We ran DFT-PBEsol on rhombohedral AlH3 (R-3c) (P = 4.5 GPa) and found that its calculated band gap is 2.5 eV. In experiments on AlH3 (R-3c) at ambient pressure, the optical gap is 3.72 eV (powder, UV-vis diffuse reflectance absorption edge).
When MgPdSn (P-62m) is calculated with DFT (r2SCAN), the volume is 19 Å³ per atom.